Calculated properties

We ran r²SCAN+U on Na2Ni(PO4)F in #14 and found that its formation enthalpy is -2.4 eV per atom.

We ran r²SCAN+rVV10 on PaHCl in R-3m and found that its bare Drude plasma energy is 2.58 eV, its smallest principal value of unscreened ħω_p is 0.35 eV, its lowest plasmon energy is 11.75 eV, its Q_LSP (−ε′/ε″) at 633 nm is 0.12, its total solar absorptance of an opaque surface is 55 % and its visible light transmittance of a 10 nm film is 47 %.

When CsBaF3 in #161 (keeping the FrBaF3 lattice) is calculated with HSE06, the lowest optical-branch frequency at the BZ center (negative for an imaginary mode) is 43.79 cm⁻¹.

We ran r2SCAN on Sr2Au6Al3 in R-3c and found that its ratio of absorption cross-section to particle volume for a small sphere suspended in water at wavelengths of 400 to 700 nm is 22 μm²/μm³ and its ratio of absorption cross-section to particle volume for a small sphere suspended in water at wavelengths of 700 to 1350 nm is 4.6 μm²/μm³.

When In2Ir2O7 in Fd-3m is calculated with HSE06, the theoretical energy gap is 0.9 eV.

When CaZn7O8 in #156 (+2.25% (10-10) biaxial strain) is calculated with PBEsol, the lowest optical-branch frequency at the BZ center (negative for an imaginary mode) is 82.54 cm⁻¹.

We ran r2SCAN on the Zn 2p core level of wurtzite-derived Zn2PN3 (reference: zinc, in space group 194) and found that its binding energy relative to the valence band maximum is 1020.56 eV, its core-level shift is -1.24 eV, its core-level shift excluding final-state screening is -2.78 eV and its core-level shift due to final-state effects is 1.55 eV.

When WNi2 in #71 (keeping the WPt2 lattice) is calculated with EAM (force field), the lowest optical-branch frequency at the BZ center (negative for an imaginary mode) is 74.55 cm⁻¹.

When Sr2Mg4Bi3Sb in #38 is calculated with PET-OMAD-S (machine-learned potential), the formation enthalpy is -0.6 eV per atom.

When Ta2MoFe6 in #194 (u: 6.4, double counting: fixed, bands: pbesol, kelvin: 600) is calculated with PBEsol+DMFT at 600 K with U = 6.4 eV and a fixed double counting, the smaller of the magnetic-ion shares of the valence and conduction band edge states in DMFT, taken as 0 when no gap exists or a wide band sets it is 0.00 %.

When HgCd2S3 in Cc is calculated with r²SCAN+rVV10, the splitting of the top two valence bands is 0.00 eV.

When a (110)-oriented surface of C1b MnPtSb is calculated with r2SCAN, the surface formation energy is 1.1 J m-2.

When SrMnP2O7 in #14 (600 K) is calculated with r²SCAN+U, the median MFP of heat-carrying phonons is 8.8 nm, the median group velocity vg of the heat carriers is 2.7 km s⁻¹ and the median phonon scattering time for heat-carrying modes is 3.3 ps.

When the monolayer GaTe/WSi2(110) interface is calculated with r²SCAN+rVV10, the unrelaxed interfacial cleavage energy is 0.896 J m-2, the monolayer–substrate separation is 2.73 Å and the work function Φ of the contact is 4.26 eV.

We ran HSE06 on Bi2Ti2O7 in #227 and found that its theoretical minimum direct band gap is 3.92 eV, its theoretical E_gap with SO coupling is 3.39 eV, its density ρ is 7.63 g/cc and its energy relative to the most stable decomposition products is 60 meV atom⁻¹. Experiment gives it a band gap of 3.0 eV.

When Au3NbSe2Te2 in #35 is calculated with r2SCAN, the lowest optical-branch frequency at the BZ center (negative for an imaginary mode) is 31.61 cm⁻¹, the orientationally averaged electronic relative permittivity εr,∞ is 8.758 and the static refractive index n(0) averaged over directions is 2.959.

We ran r²SCAN+rVV10 on a Ni3S2(10-11)/cubic C(100) stack and found that its closest atomic contact across the interface is 1.84 Å.

When NaInTe2 in #122 is calculated with r2SCAN, the V/N is 38 Å3/atom. When NaInTe2 (I4/mcm) is measured, the volume is 31.53 Å³/atom (diffraction).

When zinc-blende ZnSe in #216 (-1% (110) biaxial strain) is calculated with r2SCAN, the V/N is 22 Å3/atom. Experimentally, unstrained ZnSe (F-43m) has a volume of 22.55 Å³/atom (diffraction).

We ran r²SCAN+rVV10 on TlCu2SnBr8 in #2 and found that its abs(m_spin) on Cu (SOC) is 0.29 Bohr magnetons.

When Ba5Pt2Ag in #140 is calculated with r2SCAN, the Re(ε) at 633 nm is -2.3 and the optical dielectric constant (imaginary part, 633 nm) is 8.6.

When AlAsO4 in #65 is calculated with r²SCAN shifted to the HSE06 gap, the index of refraction along a at a wavelength of 589 nm is 1.90, the RI at 589 nm (along b) is 1.84 and the refractive index nc at 589 nm is 1.93. In experiments on AlAsO4 (alarsite, P3121), the refractive index is 1.596 (at 589 nm, in the basal plane). In experiments on AlAsO4 (alloy, P42/mnm), the refractive index is 1.95 (at 589 nm, along c).

When Sr4Fe4O11 in #65 is calculated with r²SCAN+U, the hole mass along the a-axis is 0.63 mₑ, the c-axis hole mass mh,c is 0.96 mₑ and the mh* (∥ b) is 1.2 mₑ.

When a (112)-oriented surface of Fe2MnAl in #107 (Fe2MnAl-terminated, with Fe2MnAl beneath) is calculated with r2SCAN, the Mn surface-atom displacement along the outward normal, referenced to the slab center is 0.12 Å, the Al surface-atom displacement along the outward normal, referenced to the slab center is 0.15 Å and the Fe surface-atom displacement along the outward normal, referenced to the slab center is -0.11 Å.

We ran r²SCAN+SOC on electrons in SrNbVO6 in P3 (remark: The electrons are so heavy that they may hop rather than move in bands, which the calculation assumes) and found that its thermopower at room temperature for a doping level of 1e+18 cm⁻³ is -820 uV/K, its thermopower at room temperature for a doping level of 1e+19 cm⁻³ is -622 uV/K, its thermopower at room temperature for a doping level of 1e+20 cm⁻³ is -424 uV/K and its thermopower at room temperature for a doping level of 1e+21 cm⁻³ is -223 uV/K.

When fluorine at the sulfur position next to a vacant molybdenum site (FS–VMo) in 2H-MoS2 in #194 is calculated with HSE06, the complex binding energy (p-type limit, EF = Ev, positive means attraction) is 1.95 eV, the complex binding energy (EF = Ev + Eg/2, positive means attraction) is 2.37 eV and the complex binding energy (neutral defects, positive means attraction) is 2.51 eV.

We ran LDA+SOC on PbAt2 in #186 and found that its hole effective mass mh* harmonically averaged over directions is 0.142 mₑ.

We ran r2SCAN on Ca8Cu3In4N5 in Immm and found that its bulk modulus B0 is 65 GPa.

When C6H6Se4 in #4 is calculated with rVV10, the theoretical energy gap is 0.6 eV.

We ran r²SCAN+rVV10 on Cs3BAs2 in #15 and found that its Bader volume averaged over Cs sites is 40.4 Å³, its Bader volume averaged over B sites is 15.7 Å³ and its Bader volume averaged over As sites is 45.0 Å³.

We ran r2SCAN on Sc2Au3In5 in Cmc21 and found that its mean Bader charge on scandium atoms is 1.56 e, its mean Bader charge on gold atoms is -1.45 e and its mean Bader charge on indium atoms is 0.24 e.

We ran r2SCAN on Sc16O15 in #166 and found that its DOS at the Fermi level is 0.48 per eV per atom.